At the hybrid DFT (HSE06) level, Te3Cl2 (P2_1/c, monoclinic) shows a computed least direct gap of 1.97 eV, a computed band gap with spin-orbit coupling of 1.83 eV and a computed least direct gap with spin-orbit coupling of 1.86 eV. Experiment gives it a band gap of 1.35 eV (single crystal, electrical conductivity vs temperature) and a band gap of 1.52 eV.
At the hybrid DFT (HSE06) level, RbPb2Nb3O10 (P4/mmm, tetragonal) shows a computed least direct gap of 3.44 eV, a computed band gap with spin-orbit coupling of 2.47 eV and a computed least direct gap with spin-orbit coupling of 3.44 eV. When it is measured, the band gap is 2.6 eV.
According to hybrid DFT (HSE06), CaGeN (R-3m, rhombohedral) has a computed least direct gap of 0.14 eV and a computed band gap with spin-orbit coupling of 0.00 eV.
According to hybrid DFT (HSE06), Rb3TeSe (P-6, hexagonal) has a computed least direct gap of 2.30 eV, a computed band gap with spin-orbit coupling of 1.82 eV and a computed least direct gap with spin-orbit coupling of 2.10 eV.
At the hybrid DFT (HSE06) level, Co2RhBr8 (C2/m) shows a computed least direct gap of 0.23 eV.
At the hybrid DFT (HSE06) level, Ba2MgMoO6 (Fm-3m) shows a computed least direct gap of 3.50 eV. Experimentally, it has a band gap of 2.7 eV (powder, diffuse reflectance).
According to hybrid DFT (HSE06), Rb2Ce2MgS6 (C2/m) has a computed least direct gap of 2.56 eV and a computed band gap with spin-orbit coupling of 2.46 eV.
At the hybrid DFT (HSE06) level, K2SiSeS2 (C2/m, monoclinic) shows a computed least direct gap of 3.62 eV and a computed band gap with spin-orbit coupling of 3.33 eV.
According to DFT (r2SCAN), SrDy2O4 (Pnma, orthorhombic) (remark: 4f levels left out) has a computed least direct gap of 4.25 eV.
According to hybrid DFT (HSE06), LaBiO3 (P2_1/c, monoclinic) has a computed least direct gap of 2.93 eV, a computed band gap with spin-orbit coupling of 2.65 eV and a computed least direct gap with spin-orbit coupling of 2.65 eV.
At the hybrid DFT (HSE06) level, La2OCl3 (C2/m) shows a computed least direct gap of 1.79 eV and a computed band gap with spin-orbit coupling of 1.77 eV.
At the hybrid DFT (HSE06) level, CsTl2LaCl6 (R3, rhombohedral) shows a computed least direct gap of 5.35 eV, a computed band gap with spin-orbit coupling of 4.77 eV and a computed least direct gap with spin-orbit coupling of 4.95 eV.
According to hybrid DFT (HSE06), Ca3MgPa2N6 (C2/m, monoclinic) has a computed least direct gap of 2.40 eV, a computed band gap with spin-orbit coupling of 2.18 eV and a computed least direct gap with spin-orbit coupling of 2.30 eV.
At the DFT (r2SCAN) level, Ta2FePdSn2 (I-42d, tetragonal) shows a computed least direct gap of 1.12 eV and a computed band gap with spin-orbit coupling of 0.75 eV.
At the hybrid DFT (HSE06) level, rock-salt CsF (Fm-3m) shows a computed least direct gap of 7.52 eV.
At the r²SCAN+U level, Bi2NiMnO6 (C2/c) shows a computed least direct gap of 1.40 eV.
At the r²SCAN+U level, ZnNiHfO4 (Imma, orthorhombic) shows a computed least direct gap of 3.11 eV and a computed band gap with spin-orbit coupling of 3.11 eV.
At the hybrid DFT (HSE06) level, Ba2CaSnS4 (P2/m, monoclinic) shows a computed least direct gap of 2.53 eV, a computed band gap with spin-orbit coupling of 2.13 eV and a computed least direct gap with spin-orbit coupling of 2.50 eV.
At the r²SCAN0 level, Tm2S3 (Ia-3, cubic) (using the r²SCAN-relaxed structure) (remark: 4f levels left out) shows a computed least direct gap of 4.12 eV.
At the hybrid DFT (HSE06) level, BaCuB2O5 (C2, monoclinic) shows a computed least direct gap of 4.27 eV.
At the hybrid DFT (HSE06) level, Cs2BiBr5 (Pnma, orthorhombic) shows a computed least direct gap of 3.88 eV, a computed band gap with spin-orbit coupling of 3.00 eV and a computed least direct gap with spin-orbit coupling of 3.00 eV.
At the hybrid DFT (HSE06) level, Fr2MnV2O6Br2 (Cmm2, orthorhombic) shows a computed least direct gap of 3.23 eV and a computed band gap with spin-orbit coupling of 3.17 eV.
According to GW (G0W0@r²SCAN), NaYO2 (C2/c, monoclinic) has a computed least direct gap of 6.82 eV, a quasiparticle weight at valence top of 0.77, a quasiparticle weight at conduction bottom of 0.85, a computed band gap with spin-orbit coupling of 6.80 eV and a computed least direct gap with spin-orbit coupling of 6.80 eV.
At the hybrid DFT (HSE06) level, Tl2RaS2 (R-3m, rhombohedral) shows a computed least direct gap of 2.30 eV, a computed band gap with spin-orbit coupling of 2.06 eV and a computed least direct gap with spin-orbit coupling of 2.06 eV.